Calculated properties

PET-MAD-S 1.6 (machine-learned potential) run on AgRu₂W (space group Fm-3m) finished: isotropic shear modulus μ (Hill approximation) = 91.89 GPa, Hill-averaged Young's modulus = 250.1 GPa, second-order elastic constant C11 = 367.6 GPa, second-order elastic constant C12 = 265.0 GPa, second-order elastic constant C44 = 135.7 GPa, Voigt-Reuss-Hill Poisson ratio ν_VRH = 0.361
DFT (PBEsol) run on Al4As3N (space group P-43m) finished: isotropic shear modulus μ (Hill approximation) = 45.82 GPa, Hill-averaged Young's modulus = 117.6 GPa, highest phonon frequency at q = 0 for the cell used in the calculation = 494.3 1/cm, ΔH_mix relative to AlAs (F-43m) and AlN (F-43m) = 220.9 meV per atom, Voigt-Reuss-Hill Poisson ratio ν_VRH = 0.283, empirically predicted hardness H_V = 6.918 GPa
PET-OMAD-S (machine-learned potential) run on ordered Al₀.₂₅Ga₀.₇₅P (space group P-43m) finished: isotropic shear modulus μ (Hill approximation) = 44.36 GPa, Hill-averaged Young's modulus = 112.2 GPa, highest phonon frequency at q = 0 for the cell used in the calculation = 420.2 1/cm, ΔH_mix relative to GaP (F-43m) and AlP (F-43m) = 2.855 meV per atom, Voigt-Reuss-Hill Poisson ratio ν_VRH = 0.265, empirically predicted hardness H_V = 6.699 GPa
PET-MAD-S 1.6 (machine-learned potential) run on Ti₄CN₂ (space group I4/mmm) finished: isotropic shear modulus μ (Hill approximation) = 138.8 GPa, Hill-averaged Young's modulus = 338.9 GPa, second-order elastic constant C11 = 428.2 GPa, second-order elastic constant C12 = 104.5 GPa, second-order elastic constant C13 = 94.91 GPa, second-order elastic constant C33 = 382.3 GPa
DFT (PBEsol) run on 2H delafossite copper gallium oxide finished: isotropic shear modulus μ (Hill approximation) = 62.02 GPa, Hill-averaged Young's modulus = 165.7 GPa, second-order elastic constant C11 = 245.2 GPa, second-order elastic constant C12 = 87.65 GPa, second-order elastic constant C13 = 107.3 GPa
DFT (PBEsol) run on ferroelectric sodium nitrite finished: isotropic shear modulus μ (Hill approximation) = 11.73 GPa, Hill-averaged Young's modulus = 30.70 GPa, Voigt-Reuss-Hill Poisson ratio ν_VRH = 0.309, longitudinal wave speed c_L in a polycrystal = 4.428 km s⁻¹, transverse sound velocity v_t of the polycrystalline aggregate = 2.327 km s⁻¹
SevenNet-l3i5 (machine-learned potential) run on AlInMgO₄ (space group R3m) finished: isotropic shear modulus μ (Hill approximation) = 61.44 GPa, Hill-averaged Young's modulus = 162.3 GPa, second-order elastic constant C11 = 228.9 GPa, second-order elastic constant C12 = 116.3 GPa, second-order elastic constant C13 = 105.0 GPa, second-order elastic constant C33 = 248.2 GPa
DFT (PBEsol) run on AlSb (space group F-43m), +1.5% uniaxial strain along [001] finished: isotropic shear modulus μ (Hill approximation) = 29.08 GPa, Hill-averaged Young's modulus = 73.62 GPa, ΔE vs. the undeformed cell = 1.153 meV per atom, uniaxial stress (tension positive) = 0.836 GPa, Voigt-Reuss-Hill Poisson ratio ν_VRH = 0.266 [expt.: unstrained AlSb (F-43m): shear modulus 31.9 GPa, Poisson's ratio 0.268 (isotropic average of measured elastic constants); unstrained AlSb (zincblende, F-43m): Young's modulus 79.4 GPa (isotropic polycrystal average)]
MACE-MPA-0 (machine-learned potential) run on WHfN (space group P3m1) finished: isotropic shear modulus μ (Hill approximation) = 57.37 GPa, Hill-averaged Young's modulus = 158.4 GPa, second-order elastic constant C11 = 329.6 GPa, second-order elastic constant C12 = 136.3 GPa, second-order elastic constant C13 = 171.4 GPa, second-order elastic constant C33 = 389.5 GPa
PET-OMAD-S (machine-learned potential) run on baddeleyite-type titanium dioxide (space group P2₁/c) finished: isotropic shear modulus μ (Hill approximation) = 99.75 GPa, Hill-averaged Young's modulus = 256.5 GPa, Voigt-Reuss-Hill Poisson ratio ν_VRH = 0.285, longitudinal wave speed c_L in a polycrystal = 8.465 km s⁻¹, transverse sound velocity v_t of the polycrystalline aggregate = 4.638 km s⁻¹, θ_D from the mean sound velocity = 726.1 K [expt.: TiO2 (phase not stated): Young's modulus 287 GPa (single crystal), transverse speed of sound 5.13 km/s (298 K); TiO2 (rutile, P42/mnm): Poisson's ratio 0.278 (single crystal, 298 K, Hill average from single-crystal constants, ultrasonic pulse), longitudinal speed of sound 9.26 km/s (polycrystal, Hill average from single-crystal data), Debye temperature 760 K; TiO2 (tetragonal): shear modulus 113 GPa (293 K, polycrystal average from single-crystal data)]
DFT (PBE) run on HgCd₂S₂Se (space group P3m1) finished: isotropic shear modulus μ (Hill approximation) = 16.14 GPa, Hill-averaged Young's modulus = 43.69 GPa, second-order elastic constant C11 = 76.70 GPa, second-order elastic constant C12 = 38.74 GPa, second-order elastic constant C13 = 33.89 GPa
DFT (PBEsol) run on ordered Sc₀.₅Ga₀.₅YN₂ (space group R-3m) finished: isotropic shear modulus μ (Hill approximation) = 86.77 GPa, Hill-averaged Young's modulus = 225.5 GPa, second-order elastic constant C11 = 334.2 GPa, second-order elastic constant C12 = 132.8 GPa, second-order elastic constant C13 = 97.80 GPa
PET-OMAD-S (machine-learned potential) run on Al₂CuAg (space group P-6m2) finished: isotropic shear modulus μ (Hill approximation) = 32.67 GPa, Hill-averaged Young's modulus = 88.79 GPa, second-order elastic constant C11 = 144.7 GPa, second-order elastic constant C12 = 81.60 GPa, second-order elastic constant C13 = 80.08 GPa, second-order elastic constant C33 = 172.6 GPa
DFT (PBEsol) run on cubic zinc selenide, (001) biaxial strain, ε = -1.6% finished: isotropic shear modulus μ (Hill approximation) = 28.54 GPa, Hill-averaged Young's modulus = 75.35 GPa, ΔE vs. the undeformed cell = 3.359 meV per atom, mean in-plane stress (negative in compression) = -1.337 GPa, Voigt-Reuss-Hill Poisson ratio ν_VRH = 0.320 [expt.: unstrained ZnSe (F-43m): shear modulus 29.1 GPa, Young's modulus 75.4 GPa (polycrystal, ultrasonic pulse-echo overlap), Poisson's ratio 0.298 (isotropic average of measured elastic constants)]
PET-OMAD-S (machine-learned potential) run on Ca₄SeO₃ (space group Pm-3m) finished: isotropic shear modulus μ (Hill approximation) = 58.06 GPa, Hill-averaged Young's modulus = 140.5 GPa, highest phonon frequency at q = 0 for the cell used in the calculation = 408.3 1/cm, Voigt-Reuss-Hill Poisson ratio ν_VRH = 0.210, longitudinal wave speed c_L in a polycrystal = 6.732 km s⁻¹, transverse sound velocity v_t of the polycrystalline aggregate = 4.078 km s⁻¹
PET-OMAD-S (machine-learned potential) run on lonsdaleite germanium finished: isotropic shear modulus μ (Hill approximation) = 41.87 GPa, Hill-averaged Young's modulus = 102.0 GPa, second-order elastic constant C11 = 119.8 GPa, second-order elastic constant C12 = 33.95 GPa, second-order elastic constant C13 = 26.67 GPa, second-order elastic constant C33 = 129.0 GPa [expt.: Ge (Fd-3m): shear modulus 55 GPa (polycrystal, 298 K), Young's modulus 138 GPa]